formula; symmetry; system; experimental value; theory; remark; result
melt-quenched amorphous Al3NO3; -; O self-interstitial (O_{i}), mean of the individual site values; -; DFT-r2SCAN; "the same calculation in HSE06 failed its lab check in oxides; a learned potential made the glass"; "trap level Et − Ev (+/0) 0.85 eV; trap level Et − Ev (0/−) 1.39 eV; trap level Et − Ev (−/2−) 1.31 eV; trap level Et − Ev (+/−) 1.12 eV; trap level Et − Ev (0/2−) 1.35 eV; trap level Et − Ev (+/2−) 1.18 eV"
Pd8 Sb1 Sn2; Immm; 121Sb Mössbauer parameters; -; DFT-r2SCAN; -; "Sb Mössbauer isomer shift with respect to InSb 1.56 mm/s; Sb Mössbauer quadrupole coupling constant e²qQ -2.17 mm/s; principal component of the electric field gradient at the antimony site 4.95 ×10²¹ V/m²; Sb-site field-gradient asymmetry parameter 0.77"
Ag1 Hf1 In1 Zn1; P4mm; -; -; DFT-r2SCAN; -; minimum optical phonon frequency ω_min at the Γ point (imaginary modes negative) 77.31 cm⁻¹
chalcopyrite silver aluminum telluride; -; -; -; r2SCAN+rVV10; -; mass-specific heat capacity at 300 K 0.243 J g⁻¹ K⁻¹
Ba2Ni2US5; C2/m; -; -; DFT-r2SCAN; -; cell volume per atom 22.7 A^3/atom
C10H20ClNO3; Cc; -; -; DFT-HSE06; -; "computed smallest direct band-gap energy Eg,dir 6.74 eV; computed SOC-corrected band gap 6.71 eV"
Ge3 La1 Pt1; I4mm; -; -; DFT-PBEsol; without LO-TO splitting; maximum zone-center phonon frequency (no LO-TO splitting) 241 cm⁻¹
ScTi4N5; Immm; (011) surface, ending in half a plane of Sc over N; -; DFT-r2SCAN; -; surface formation energy 2.12 J m⁻²
zincblende zinc sulfide; -; -; shear modulus 31.5 GPa (cubic), Young's modulus 74.5 GPa (Cleartran grade), Poisson's ratio 0.32 (295 K, Voigt-Reuss-Hill average of measured elastic constants), C11 104 GPa (cubic, single crystal), C12 65 GPa (cubic, single crystal); BLYP; -; "isotropic shear modulus 32.7 GPa; isotropic Young's modulus 83.1 GPa; isotropic transverse contraction ratio 0.271; C11 88.2 GPa; C12 46.6 GPa; C13 46.6 GPa"
B2 Mn7 Sc3; R-3m; -; -; DFT-r2SCAN; -; "average atomic basin volume of scandium from Bader analysis 11.5 Å3; average atomic basin volume of manganese from Bader analysis 15.6 Å3; average atomic basin volume of boron from Bader analysis 11.1 Å3"
RbY2TlS4; P-6m2; -; -; PET-OMAD-S (machine-learned potential); -; minimum optical phonon frequency ω_min at the Γ point (imaginary modes negative) 41.23 cm⁻¹
As1 O5 P1; P212121; free carriers (electrons); -; HSE06+SOC; -; "maximum S²σ/τ at 300 K 2.9 ×10¹⁰ W/(m K² s); maximum S²σ/τ at 600 K 8.0 ×10¹⁰ W/(m K² s); maximum S²σ/τ at 900 K 14 ×10¹⁰ W/(m K² s)"